First-principles data

According to DFT (r2SCAN), Ba₂AcTaO₆ in I4/m has a theoretical band-gap energy of 4.12 eV.

According to hybrid DFT (HSE06), cubic RbGeI₃ has a theoretical band-gap energy of 0.63 eV.

At the B3LYP level, ScCuS2 in P3m1 (+1.6% uniaxial strain along [0001]) shows a theoretical band-gap energy of 2.05 eV. In the lab, unstrained ScCuS2 (P3m1) shows a band gap of 1.8 eV (optical absorption).

At the hybrid DFT (HSE06) level, RbGe₃TaO₉ in P6̄c2 shows a theoretical band-gap energy of 5.58 eV.

According to HSEsol, delafossite CuInO₂ in R3̄m has a theoretical band-gap energy of 1.73 eV.

At the hybrid DFT (HSE06) level, CsVTeO₆ in C2 shows a theoretical band-gap energy of 2.55 eV.

According to DFT (r2SCAN), C15 HfFe2 in Fd-3m has a theoretical band-gap energy of 0.00 eV.

At the r²SCAN0 level, α-B (biaxially strained by -2% in the (0001) plane) shows a theoretical band-gap energy of 2.29 eV. Experiment gives unstrained B (phase not stated) a band gap of 1.55 eV (298 K).

At the DFT-PBEsol level, AlCu in Pmmn shows a theoretical band-gap energy of 0.00 eV. In experiments on AlCu (C2/m), the band gap is 0 eV (metallic, no gap).

According to DFT (r2SCAN), CaMnO₄ in I4₁/a has a theoretical band-gap energy of 0.00 eV.

According to r²SCAN+U, FeHPO₃ in P2₁ has a theoretical band-gap energy of 3.36 eV.

According to r²SCAN+SOC, Cu3Sn in Fm-3m (on the lattice of Cu3Al) has a theoretical band-gap energy of 0.00 eV. In the lab, unstrained Cu3Sn (Cmcm) shows a band gap of 0 eV (metallic, no gap).

At the HSE06+D3 level, Ag₂HgTeI₂ in Imm2 (non-spin-polarized) shows a theoretical band-gap energy of 1.61 eV.

At the DFT-PBEsol level, zinc-blende Si₀.₅Ge₀.₅ in F4̄3m (biaxially strained by -1.5% in the (001) plane) shows a theoretical band-gap energy of 0.29 eV. In experiments on Si0.5Ge0.5 (alloy, amorphous), the optical gap is 1.45 eV (film, hydrogenated a-Si,Ge:H, about 50 at.% Ge, glow discharge, Tauc plot).

At the DFT (r2SCAN) level, Heusler LuPd₂Sn shows a theoretical band-gap energy of 0.00 eV. Experimentally, it has a band gap of 0 eV (BiF3 type, a metal, no gap).

At the hybrid DFT (HSE06) level, LiBO₂ in P4₁2₁2 shows a theoretical band-gap energy of 9.61 eV. In the lab, LiBO2 (P21/c) shows an optical gap of 7.56 eV (vacuum-UV transmission cutoff).

At the DFT (r2SCAN) level, ordered Hf₀.₅Ti₀.₅N in R3̄m shows a theoretical band-gap energy of 0.00 eV.

According to DFT-PBE, MgOsB4 in Cmmm has a theoretical band-gap energy of 0.00 eV.

At the DFT-PBE level, Cs₂LiAlF₆ in P3̄m1 shows a theoretical band-gap energy of 6.83 eV.

At the r²SCAN+rVV10 level, LuWN₃ in Pna2₁ shows a theoretical band-gap energy of 1.67 eV.

According to PBE0@PBE, inverse perovskite LiBaF₃ has a theoretical band-gap energy of 9.68 eV. Experimentally, it has an optical gap of 10.08 eV (single crystal, VUV absorption edge).

At the hybrid DFT (HSE06) level, Na2C2O5 in C2 shows a theoretical band-gap energy of 7.00 eV.

According to HSE06+D3(BJ), antifluorite Na₂Se in Fm3̄m (uniaxial strain ε = +3% along [001]) has a theoretical band-gap energy of 2.95 eV.

At the hybrid DFT (HSE06) level, Li2CN2 in R-3m shows a theoretical band-gap energy of 5.24 eV.